Ta2MnFe3 in P63/mmc was studied in DFT (r2SCAN), where its E_hull equals 26 meV/atom, its cohesive energy per atom equals 5.60 eV per atom, its electronic density of states at the Fermi level N(EF) equals 0.76 per eV per atom, its Sommerfeld constant without mass enhancement equals 10.68 mJ/(mol K²), its crystallographic density Dx equals 11.97 g/cc and its ΔHf (incl. SOC) equals -0.085 eV per atom. rhombohedral Ca₂AsI in #166 was studied in PET-OMAD-S (machine-learned potential), where its entropy S at T = 298.15 K equals 161.64 J/(mol K). Within r2SCAN+U, tetragonal CuMg₃₀VO₃₂ in #123 is found to have an E_hull of 33 meV/atom, an electronic density of states at the Fermi level N(EF) of 0.14 per eV per atom, a Sommerfeld constant without mass enhancement of 21.8 mJ/(mol K²) and a crystallographic density Dx of 3.77 g/cc. Within DFT (r2SCAN), tetragonal Y₂Pt₄Al₃Sn in #115 is found to have an E_hull of 69 meV/atom, a cohesive energy per atom of 5.62 eV per atom, an electronic density of states at the Fermi level N(EF) of 0.43 per eV per atom, a Sommerfeld constant without mass enhancement of 10.2 mJ/(mol K²), a crystallographic density Dx of 10.15 g/cc and a ΔHf (incl. SOC) of -1.106 eV per atom. Within DFT (r2SCAN), orthorhombic silicon disulfide (SiS2) in #33 is found to have a Cv(50 K) of 12.6 J/(mol K), a Cv(100 K) of 29.4 J/(mol K), a Cv(200 K) of 50.4 J/(mol K), a Cv(298 K) of 60.9 J/(mol K), a Cv(600 K) of 70.8 J/(mol K) and a Cv(1000 K) of 73.2 J/(mol K). Experiment gives SiS2 (Ibam) a heat capacity of 77.5 J/(mol K) (298 K). PrNi2Si2 in I4/mmm (element: Ni) was studied in r2SCAN, harmonic, where its r2SCAN first phonon gap ω_top/ω_bottom (no gap = 1) equals 1.48, its vibrational zero-point energy at the r²SCAN level equals 39.0 meV/atom, its r2SCAN vibrational entropy at 298 K equals 144.0 J/(mol K), its mean vibration frequency of nickel atoms with the r²SCAN meta-GGA equals 167 cm-1, its Ni-sublattice mean force constant at the r2SCAN level equals 113 N/m and its RMS displacement of Ni along one axis at 0 K (r2SCAN) equals 0.0447 Å. Mg2Si2P3As in C2 was studied in DFT (r2SCAN), where its minimum optical phonon frequency ω_min at the Γ point (imaginary modes negative) equals 114.2 cm-1, its average linear CTE at 300 K equals 3.855 10⁻⁶/K, its thermodynamic Grüneisen parameter γth at 300 K equals 0.535, its molar heat capacity at constant pressure and 300 K equals 168.72 J/(mol K) and its entropy S at T = 298.15 K equals 185.60 J/(mol K). Within PBEsol+DMFT, monoclinic Co₃Ni₃Cu in #8 is found to have a Sommerfeld parameter γ of 126.14 mJ/(mol K²). Within DFT (r2SCAN), cubic TiCuAuIn in #216 is found to have an E_hull of 66 meV/atom, a cohesive energy per atom of 3.83 eV per atom, an electronic density of states at the Fermi level N(EF) of 0.42 per eV per atom, a Sommerfeld constant without mass enhancement of 4.00 mJ/(mol K²), a crystallographic density Dx of 10.56 g/cc and a ΔHf (incl. SOC) of -0.245 eV per atom. calcite-type scandium borate (ScBO3) was studied in DFT (r2SCAN), where its Cv(50 K) equals 5.5 J/(mol K), its Cv(100 K) equals 25.5 J/(mol K), its Cv(200 K) equals 58.5 J/(mol K), its Cv(298 K) equals 78.0 J/(mol K), its Cv(600 K) equals 105.5 J/(mol K) and its Cv(1000 K) equals 116.5 J/(mol K). Within r2SCAN+rVV10, triclinic GaS₂ in #2 is found to have a lattice vibrational entropy at 50 K of 11.4 J/(mol K), a lattice vibrational entropy at 100 K of 30.3 J/(mol K), a lattice vibrational entropy at 200 K of 63.6 J/(mol K), a lattice vibrational entropy at 298 K of 88.5 J/(mol K), a lattice vibrational entropy at 600 K of 137.4 J/(mol K) and a lattice vibrational entropy at 1000 K of 174.9 J/(mol K). triclinic CrO(SeO₄) in #2 was studied in DFT (r2SCAN), where its lattice vibrational entropy at 50 K equals 7.0 J/(mol K), its lattice vibrational entropy at 100 K equals 28.0 J/(mol K), its lattice vibrational entropy at 200 K equals 77.7 J/(mol K), its lattice vibrational entropy at 298 K equals 121.8 J/(mol K), its lattice vibrational entropy at 600 K equals 221.9 J/(mol K) and its lattice vibrational entropy at 1000 K equals 305.2 J/(mol K). tetragonal MnGa₃ in #136 was studied in PBEsol+DMFT, where its Sommerfeld parameter γ equals 16.120 mJ/(mol K²). trigonal TiTaN₂ in #164 was studied in DFT (PBEsol), where its entropy S at T = 298.15 K equals 72.60 J/(mol K). Within PBEsol+DMFT, Hf2CrMn in Fm-3m is found to have a Sommerfeld parameter γ of 43.12 mJ/(mol K²). Within r2SCAN+rVV10, 3R-NbSe2 in R3m is found to have an E_hull of 0.0 meV/atom, a cohesive energy per atom of 5.07 eV per atom, an electronic density of states at the Fermi level N(EF) of 0.36 per eV per atom, a Sommerfeld constant without mass enhancement of 2.55 mJ/(mol K²) and a crystallographic density Dx of 6.17 g/cc. Measurements on NbSe2 (P63/mmc) find a Sommerfeld coefficient of 19.08 mJ/(mol K²) (from 0.6 to 10 K, by relaxation calorimetry, on a single crystal) and a density of 6.3 g/cm³.